Fe4O5 (Cmcm): calculated and measured properties

Volume
- calculated, revTPSS: 9.72 Å³/atom
- calculated, r2SCAN+U: 10.04 Å³/atom
- calculated, LDA: 8.7 Å³/atom
- calculated, PBEsol: 9.285 Å³/atom
- calculated, r2SCAN+D3: 9.69 Å³/atom
- calculated, HSE06: 9.89 Å³/atom
- calculated, PBE0: 9.88 Å³/atom
- calculated, PBE: 9.91 Å³/atom
- calculated, optB88-vdW: 9.79 Å³/atom
- calculated, vdW-DF-cx: 9.55 Å³/atom
- calculated, r2SCAN+U, at 300 K with vibrations: 10.15 Å³/atom
- calculated, optB86b-vdW: 9.68 Å³/atom
- calculated, r2SCAN+rVV10: 9.66 Å³/atom
- calculated, r²SCAN: 9.76 Å³/atom
- expt.: 9.94 Å³/atom (diffraction)

Bulk modulus
- calculated, r2SCAN+D3: 208 GPa
- calculated, PBE: 174 GPa
- calculated, r2SCAN+rVV10: 212 GPa
- calculated, revPBE: 163 GPa
- calculated, PET-OMat, Reuss's bound at 300 K, on a structure that the potential relaxed and DFT didn't: 153 GPa
- calculated, r2SCAN+U, Reuss's bound at 300 K: 179 GPa
- calculated, r²SCAN: 204 GPa
- calculated, PBEsol, Reuss's bound at 300 K, on the crystal relaxed again in that: 182 GPa
- calculated, r2SCAN+U: 189 GPa
- calculated, r2SCANh: 209 GPa
- calculated, PBEsol: 190 GPa
- calculated, RPBE: 159 GPa
- calculated, B3LYP: 176 GPa
- calculated, PBE+U: 161 GPa
- expt.: 201 GPa (high-pressure Fe4O5, powder, 300 K, synchrotron XRD in diamond-anvil cell)
- expt.: 190 GPa (single-crystal and powder X-ray diffraction in neon)
- expt.: 188 GPa (high-pressure Fe4O5, powder, 300 K, synchrotron XRD in diamond-anvil cell)